1. Rb$_{2}$HgPdCl$_{6}$ [I4/mmm]: r²SCAN+rVV10 volume 27.8 Å³ per atom
2. K$_{2}$Pa$_{2}$O$_{5}$F$_{2}$ [I4/mmm]: DFT-r2SCAN volume 18.8 Å³ per atom
3. Ca$_{2}$Zn$_{3}$ [Immm]: DFT (LDA) volume 20.8 Å³ per atom
4. CuMgScS$_{3}$ [P2$_{1}$/m]: DFT-r2SCAN volume 17.9 Å³ per atom
5. Ca2Ag5Au4 [Fmmm]: DFT-r2SCAN volume 21.6 Å³ per atom
6. HfPt [P4/nmm]: r²SCAN+SOC volume 18.8 Å³ per atom [experimental value: HfPt (Pm-3m): volume 16.85 Å³/atom (diffraction)]
7. half-Heusler ZrRhBi: DFT-r2SCAN volume 21.9 Å³ per atom
8. NbCo4Cu [F-43m]: DFT-r2SCAN volume 12.2 Å³ per atom
9. Hf$_{3}$Ta$_{3}$Si$_{4}$ [Amm2]: PET-OMAD-S (machine-learned potential) volume 16.4 Å³ per atom
10. Pr$_{5}$B$_{2}$C$_{5}$ [P4/ncc]: DFT-r2SCAN volume 17.4 Å³ per atom [experimental value: volume 16.31 Å³/atom (293 K, diffraction)]
11. CsZn₂AsH₂ [No. 63]: DFT-r2SCAN volume 22.5 Å³ per atom
12. MgZrCd [P4/nmm]: AM05 volume 21.0 Å³ per atom
13. As4Se3 [R-3m], at 4.5 GPa: vdW-DF-cx volume 21.6 Å³ per atom
14. In3AlAs3Sb [Pmm2], at 2 GPa: CHGNet 0.3.0 (machine-learned potential) (remark: doubtful: it relaxed to a cell whose proportions differ from the given one's by over 8%) volume 27.8 Å³ per atom
15. LiHf$_{2}$O$_{3}$(BO$_{3}$) [Pc]: DFT-r2SCAN volume 10.1 Å³ per atom
16. Ho5In3 [P63/mcm]: DFT-r2SCAN volume 28.4 Å³ per atom